Computed values

| formula | space group | case | method | remark | result | observed |
|---|---|---|---|---|---|---|
| Ti3Fe5As4 | #6 | - | r2SCAN meta-GGA | - | ΔEf -0.50 eV/atom | - |
| Ba2GeP2 | #14 | - | HSE06 with spin–orbit coupling | - | 600 K conductivity-to-relaxation-time ratio (undoped) 0.00083 ×10¹⁸ per Ω m s; 900 K conductivity-to-relaxation-time ratio (undoped) 0.032 ×10¹⁸ per Ω m s | - |
| zinc indium telluride | #111 | holes in the valence band | HSE06 with spin–orbit coupling | - | Seebeck coefficient (1e+18 cm⁻³ doping, 300 K) 365 μV/K; Seebeck coefficient (1e+19 cm⁻³ doping, 300 K) 195 μV/K; Seebeck coefficient (1e+20 cm⁻³ doping, 300 K) 105 μV/K; Seebeck coefficient (1e+21 cm⁻³ doping, 300 K) 39 μV/K | - |
| TaNb2Co8Al | #160 | alternating spin-up and spin-down (11-20) planes | DFT (PBEsol) | doubtful | maximum atom-resolved spin moment 0.021 μB | - |
| monoclinic Cu2SiS3 | #9 | - | r2SCAN meta-GGA | signs depend on the cell's orientation | ionic contribution to the electro-optic coefficient r21 0.82 pm/V; ionic contribution to the electro-optic coefficient r62 0.76 pm/V; ionic contribution to the electro-optic coefficient r42 0.62 pm/V; ionic contribution to the electro-optic coefficient r11 -0.65 pm/V; ionic contribution to the electro-optic coefficient r23 0.14 pm/V; ionic contribution to the electro-optic coefficient r31 0.45 pm/V | - |
| Y3NbO7 | P-1 | - | HSE06 hybrid DFT | - | optical permittivity ε_opt 4.16; refractive index (RI) 2.04; Δn 0.067; sub-bandgap reflectance 0.117; electronic polarizability 17.9 Å³ per formula unit | - |
| Pmn21 Ag3PS4(010) on P-3m1 SrMg2N2(0001) | - | - | r2SCAN+rVV10 with HSE06 band edges | - | valence band offset ΔEv (positive if lower in the substrate) -0.36 eV; conduction band offset ΔEc (positive if lower in the substrate) -1.01 eV | - |
| MgYIn2O | P4/mmm | - | BEEF-vdW | - | electronic density of states near the Fermi level (within about 0.4 eV) 0.546 states/eV per atom; max. Γ phonon freq. (computed cell) 494.8 cm⁻¹ | - |
| YMgGe | #139 | - | r2SCAN meta-GGA | metallic, and in good metals electrons carry most of the heat | B/G ratio 1.27; longitudinal speed of sound 5.60 km/s; transverse acoustic velocity 3.47 km/s; average acoustic velocity 3.82 km/s; Debye temperature TD 405 K; minimal lattice thermal conductivity (k_min) 0.88 W/(m·K) | - |
| Ca5VO6 | C2/m | - | r2SCAN+U | - | site magnetic moment (max.) 2.30 μB; saturation magnetic polarisation Js 0.00 T; energy by which FM order is favored over the best competing order -6 meV per magnetic atom | - |
| FeCoSn4 | #97 | - | PBEsol+SOC | - | net magnetic moment μ 0.13 Bohr magnetons per atom | - |
| Tl3(SO4)F | #215 | - | r2SCAN meta-GGA | - | conduction-band density-of-states effective mass 0.33 m₀; effective density of states in the conduction band at 300 K 4.7e+18 cm⁻³; energy difference between the first and second conduction bands 1.24 eV; valence-band hole effective mass 1.1 m₀; effective hole mass for density of states calculations 2.3 m₀; 300 K effective density of valence-band states NV 8.6e+19 cm⁻³ | - |
| Ag5PO4 | #2 | - | r2SCAN+rVV10 | - | ΔEf -0.97 eV/atom | - |
| CaMgGeO4 | Pnma | - | r2SCAN meta-GGA | - | E above hull 0.0 meV/atom; atomisation energy per atom 5.40 eV/atom; ρ 3.73 g/cm^3 | - |
| ScNi4Sn | F-43m | (100) surface, ending in half a plane of Sc over 2 Ni | r2SCAN meta-GGA | - | directionally averaged tensile surface stress 1.5 N/m | - |
| CaAc2Si2 | #127 | - | r2SCAN meta-GGA | - | maximum ρλ over the transport axes 53.9 ×10⁻¹⁶ Ω m² | - |
| wurtzite BeO | P63mc | at 4 GPa | r2SCAN meta-GGA | - | min. optical phonon freq. at Γ (imag. as negative) 339.4 cm⁻¹; mean phonon thermal conductivity κph at a temperature of 300 K 398.5 W/(m·K); basal-plane (⊥ c) lattice thermal conductivity at T = 300 K 399.7 W/(m·K); lattice thermal conductivity parallel to c (300 K) 396.1 W/(m·K); direction-averaged lattice contribution to the thermal conductivity at 300 K with every element isotopically pure 407.9 W/(m·K) | BeO (P63mc) at ambient pressure: thermal conductivity = 370 W/(m K) (300 K), thermal conductivity = 220 W/(m K); BeO (bromellite, P63mc) at ambient pressure: thermal conductivity = 370 W/(m K) (in the basal plane) |
| Ca2Zn3GaAl4 | #115 | - | r2SCAN meta-GGA | - | small-sphere absorption in water over the 400–700 nm range 10 μm²/μm³; small-sphere absorption in water over the 700–1350 nm range 5.9 μm²/μm³ | - |
| Cu2CdGeTe1.5Se2.5 | #121 | random substitutional alloy | HSE06 hybrid DFT | - | calculated band-gap energy 0.76 eV | - |
| In3AsP2 | #9 | at a temperature of 600 K | r2SCAN+rVV10 | - | lattice heat conductivity 12 W/(m·K); lattice thermal conductivity without isotope scattering 12 W/(m·K); polycrystalline lattice thermal conductivity (100 nm grain size) 4.4 W/(m·K); phonon thermal diffusivity Dph 7.9 mm²/s; isochoric volumetric heat capacity 1.54 MJ/(m³ K); Cv-weighted anharmonic phonon linewidth as % of frequency 1.7 | - |
| Gd3NpO4Br4 | #38 | - | r2SCAN+rVV10 | - | nearest-neighbour Gd–O distance 2.26 Å; nearest-neighbour Np–O distance 2.33 Å; nearest-neighbour Gd–Br distance 3.16 Å | - |
| CdInAsS | #160 | yttrium incorporated on the cadmium sublattice | HSE06 hybrid DFT | - | transition level ε(0/+) measured from the VBM 0.91 eV; donor ionization energy (0/+) 0.00 eV | - |
| GeSiSe4 | #120 | - | r2SCAN+rVV10 | - | net magnetic moment μ 0.00 Bohr magnetons per atom | - |
| rock-salt tin telluride | #225 | uniaxially strained by +1.5% along [111] | TM | - | atomic volume 31.1 A^3/atom | unstrained SnTe (Fm-3m): volume = 31.45 Å³/atom (diffraction) |
| Na3InCl6 | #163 | - | r2SCAN and r2SCAN+rVV10 | - | optical permittivity ε_opt 2.62; ε0 − ε∞ 2.79; refractive index (RI) 1.62; Δn 0.018; sub-bandgap reflectance 0.056; electronic polarizability 20.8 Å³ per formula unit | - |
| Bi2Cu2HfO4S2 | #139 | - | r2SCAN meta-GGA | - | G-modulus 55.9 GPa; Young modulus 146 GPa; Poisson's coefficient ν 0.30; ρ 8.89 g/cm^3; inverse volume compressibility 121 GPa; universal anisotropy index (5G_V/GR + KV/KR − 6) 0.69 | - |
| EuMg2Bi2 | #164 | - | PBEsol+U | - | frequency of the strongest IR mode 197 cm⁻¹; maximum IR mode intensity 705 km/mol; total integrated IR intensity 1239 km/mol; highest longitudinal-optic (LO) polar mode frequency 234 cm⁻¹ | - |
| LaYCo4 | #47 | - | r2SCAN meta-GGA | - | G-modulus 41.7 GPa; Young modulus 109 GPa; Poisson's coefficient ν 0.31; ρ 6.87 g/cm^3; inverse volume compressibility 93.4 GPa; universal anisotropy index (5G_V/GR + KV/KR − 6) 0.28 | - |
| CaMgPt2 | Pmmm | - | r2SCAN meta-GGA | - | 3d-projected local density of states at the Fermi level per eV per calcium atom 0.19; 5d-projected local density of states at the Fermi level per eV per platinum atom 0.13 | - |
| ZnIn2GeN4 | I-42m | - | HSE06 with spin–orbit coupling | - | Seebeck coefficient S of the undoped material at 900 K -623 μV/K | - |
| Si6SnC2Ge3 | #42 | - | r2SCAN meta-GGA | - | effective mass of electrons 0.21 m₀ | - |
| NiCoO2 | C2/m | - | r2SCAN meta-GGA | - | net magnetic moment μ 0.00 Bohr magnetons per atom | - |